DFT results

Bi₂I₄O₁₃ (P2₁2₁2₁); LAK; formation energy -0.69 eV per atom
Zn₂ScPN₄ (I-4); PBEsol; elastic Debye temperature 567.8 K
ditin trioxide (Sn₂O₃) (R-3); r2SCAN+rVV10; percent change of axes for 1 percent of volume (a) 0.05; percent change of axes for 1 percent of volume (c) 0.89
Pt2PdSe6 (P-31m), sheet, 1 layer; r2SCAN+D3(BJ); cleavage energy 0.47 J/m²
BaSrMgBi₂ (Cmc2₁), electron transport; HSE06 + SOC; Seebeck coefficient at 300 K (doping 1e+18 per cm³) -368 μV/K; Seebeck coefficient at 300 K (doping 1e+19 per cm³) -181 μV/K; Seebeck coefficient at 300 K (doping 1e+20 per cm³) -58 μV/K
TiNbNi₂ (R3m); r²SCAN; formation energy -0.30 eV per atom
GaTe monolayer in contact with Pt(100); r2SCAN+rVV10 with HSE06 band edges (remark: this method failed a lab check: a barrier's change between two contacts, against spectra); electron barrier 0.95 eV; hole barrier 1.173 eV
LaIr₃Sn₂ (P6/mmm); r²SCAN; width of hyperbolic range 0.00 eV; mean interband ε2 from 800 to 2500 nm 28
KLaS₂(10-14) deposited on InGaAs₂(100) [zincblende (110)]; r2SCAN+rVV10 with HSE06 band edges; valence offset (film less substrate) -1.88 eV; conduction offset (film less substrate) 1.01 eV
HfRhAl₂ (Cmcm); r²SCAN; absorption of a small sphere in water (400 to 700 nm) 17 μm²/μm³; absorption of a small sphere in water (700 to 1350 nm) 5.1 μm²/μm³
Na₂PtSe₂ (Cmc2₁); evGW@r2SCAN; computed smallest direct gap 2.870 eV
β-Al₁.₂₅In₀.₂₅Ga₀.₅O₃–β-AlGaO₃ heterointerface on β-AlGaO₃(−201); a dielectric-dependent hybrid + SOC; electron barrier from the first layer into the second 0.117 eV; computed first layer's gap 6.067 eV; computed second layer's gap 6.335 eV
Cd₂Sb₂AsCl (C2/c); HSE06; computed band gap 1.06 eV
WCo₂RuP₄ (P-6m2); r²SCAN; permittivity at 633 nm (ε1) -2.5; permittivity at 633 nm (ε2) 19
lithium monophosphide (LiP) (P2₁/c); r²SCAN; volume 15.7 Å³ per atom [experiment: volume = 15.58 Å³/atom (diffraction)]
CaCrFeP₂ (I-4m2); r²SCAN; quadrupole coupling size (Cr) 10.6 MHz; highest NQR line (Cr) 5.29 MHz; field gradient Vzz (Fe) 4.75 ×10²¹ V/m²; field gradient's asymmetry (Fe) 0.00; field gradient Vzz (P) 4.45 ×10²¹ V/m²; field gradient's asymmetry (P) 0.55
NaCaAs (F-43m); PBEsol on HSE06 bands + SOC; electron mobility at 300 K (mean over directions) 296.5 cm²/(V s)
C₄H₁₀N₂O₄ (Pccn), +2% biaxial strain in the (010) plane; r2SCAN+D3(BJ); longest distance from O to its first shell of neighbours 1.266 Å; strain normal to the (010) plane -1.536 %
SmFeGe₂O₇ (P2₁/c); r2SCAN+U; electron density of states mass 23 m_e; effective density of conduction states at 300 K 2.7e+21 per cm³; distance to the next conduction band of its spin 0.00 eV; hole mass 19 m_e; hole density of states mass 14 m_e; effective density of valence states at 300 K 1.4e+21 per cm³
Rb₄Fe₃GaO₈ (Cc); r2SCAN+U; net magnetic moment 0.00 μB per atom
SrBePH (P3m1); r²SCAN; volume 15.3 Å³ per atom
PdNi₂AuIn₂ (Cmmm); PBEsol; density of states within about 0.2 eV of the Fermi level 0.637 states/eV per atom
copper germanium telluride (Cu₂GeTe₃) (Imm2); PBEsol + SOC; resistivity at 300 K (a) 58 μΩ cm; resistivity at 300 K (b) 87 μΩ cm; resistivity at 300 K (c) 88 μΩ cm [experiment: Cu2GeTe3 (phase not stated): resistivity = 256.4 μΩ cm (conductivity, metallic conduction)]
LaAuOSe (P4bm); r²SCAN; electron density of states mass 0.35 m_e; effective density of conduction states at 300 K 5.3e+18 per cm³; distance to the next conduction band 0.21 eV; hole mass 0.75 m_e; hole density of states mass 1.7 m_e; effective density of valence states at 300 K 5.5e+19 per cm³
BaSrGaGeN (P2₁/m); r2SCAN+rVV10; elastic constant (C11) 84.4 GPa; elastic constant (C12) 25.0 GPa; elastic constant (C13) 32.9 GPa; elastic constant (C22) 123 GPa; elastic constant (C23) 21.1 GPa; elastic constant (C33) 83.9 GPa
YRuCu (Cmcm); r²SCAN; nearest neighbours (Ru–Ru) 2.56 Å; nearest neighbours (Ru–Cu) 2.62 Å; nearest neighbours (Y–Cu) 2.70 Å
Pd6FeCoAg4 (I4/mmm); HSE06 (remark: not the ground state); computed band gap 0.00 eV
K₈Ba₇Nb₈PoS₃₂ (P1); r²SCAN; bulk modulus 24 GPa
NdNiP (P6₃/mmc); r²SCAN; plasma energy (a) 3.5 eV; plasma energy (c) 2.1 eV
MnTeS (P2/m); r2SCAN+rVV10; site moments (Te) -0.20 μB; site moments (S) -0.12 μB
Cu2MgSiS4 (Pmn21), Cu migration by the interstitial mechanism, charge: 1, path: the easiest; r2SCAN on a learned potential's paths; migration barrier 0.13 eV
Ni3PtN (Pm-3m); r²SCAN; interband ε2 (0.5 eV) 92; interband ε2 (0.75 eV) 52; interband ε2 (1 eV) 36; interband ε2 (1.25 eV) 28; interband ε2 (1.5 eV) 18; interband ε2 (2 eV) 13